## TeSe$_2$ (P$\bar{3}$m1, trigonal)
r2SCAN+rVV10 results
K$_0$: 31 GPa

## MnSrAs (P4/nmm, tetragonal)
r2SCAN+D3(BJ) results
remark: not the ground state; doubtful: it relaxed to a cell whose proportions differ from the given one's by over 8%
K$_0$: 25 GPa

## PtNiZnO$_4$ (Imma, orthorhombic)
r2SCAN+U results
K$_0$: 177 GPa

## scheelite-type WCaO$_4$
PET-OMAD, Reuss's bound at 300 K, on a structure that the potential relaxed and DFT didn't results
K$_0$: 78 GPa
experiment: bulk modulus = 74 GPa (scheelite, powder, ADXRD in diamond-anvil cell)

## K2Zn3(SeO3)4 (C2/c)
r²SCAN results
K$_0$: 31 GPa

## C11H15ClN4 (P21)
r2SCAN+rVV10 results
K$_0$: 13 GPa

## Zr2AgIn (I4/mmm)
r²SCAN results
K$_0$: 98 GPa

## Al$_{20}$Cr$_2$Ho (Fd$\bar{3}$m, cubic)
r²SCAN results
K$_0$: 92 GPa

## Mn$_2$HfO$_6$ (P$\bar{3}$1m, trigonal)
SevenNet-0 (machine-learned potential) results
remark: not the ground state
K$_0$: 234 GPa

## TiCuF$_6$ (P$\bar{1}$, triclinic)
r²SCAN results
K$_0$: 24 GPa

## Ni$_8$SiP$_2$ (Immm, orthorhombic)
r²SCAN results
K$_0$: 215 GPa

## In$_5$CuY (P4/mmm, tetragonal)
SevenNet-l3i5 (machine-learned potential) results
K$_0$: 51 GPa

## NiCoMnGe (F$\bar{4}$3m, cubic)
r²SCAN results
K$_0$: 176 GPa

## CuAg$_2$PO$_4$ (P1, triclinic)
r2SCAN+rVV10 results
K$_0$: 86 GPa

## PtNi$_3$ (P4/mmm, tetragonal)
r²SCAN results
K$_0$: 223 GPa

## GaAu$_2$NiO$_4$ (P$\bar{3}$m1, trigonal)
r2SCAN+U results
K$_0$: 176 GPa

## cubic ScB$_{12}$
r²SCAN results
K$_0$: 224 GPa

## RuCo$_2$Sr$_3$O$_9$ (P1, triclinic)
r2SCAN+U results
K$_0$: 150 GPa

## Ta$_2$GdLaO$_8$ (P2, monoclinic), 1 + 1 superlattice
MACE-MPA-0 (machine-learned potential) results
K$_0$: 131 GPa

## Cd$_2$Mg$_2$KAs$_3$ (R$\bar{3}$m, rhombohedral)
r2SCAN+rVV10 results
K$_0$: 41 GPa

## TlFeO3 (No. 161)
r2SCAN+U results
K$_0$: 161 GPa

## NaSnGaF6 (P3)
r2SCAN+rVV10 results
K$_0$: 33 GPa

## SnRh$_8$Sb$_2$ (Immm, orthorhombic)
r²SCAN results
K$_0$: 197 GPa

## cubic Laves phase Ir$_2$Y
r²SCAN results
K$_0$: 214 GPa

## Mo$_2$LiO$_4$ (Imma, orthorhombic)
r2SCAN+U results
K$_0$: 91 GPa

## C9H15CoNO7P2 (Cc)
r2SCAN+rVV10 results
K$_0$: 29 GPa

## Rh$_3$Th (Pm$\bar{3}$m, cubic)
r²SCAN results
K$_0$: 184 GPa

## Mo$_2$V (C2/m, monoclinic)
r²SCAN results
K$_0$: 249 GPa

## Al$_3$Dy (R$\bar{3}$m, rhombohedral)
r²SCAN results
K$_0$: 79 GPa

## DyPt2Si (No. 62)
r²SCAN results
K$_0$: 160 GPa

## Fe$_2$Lu$_2$Cl (P6$_3$/mmc, hexagonal)
r²SCAN results
K$_0$: 68 GPa

## Al$_5$Co$_4$Ta (P4/mmm, tetragonal)
r²SCAN results
K$_0$: 177 GPa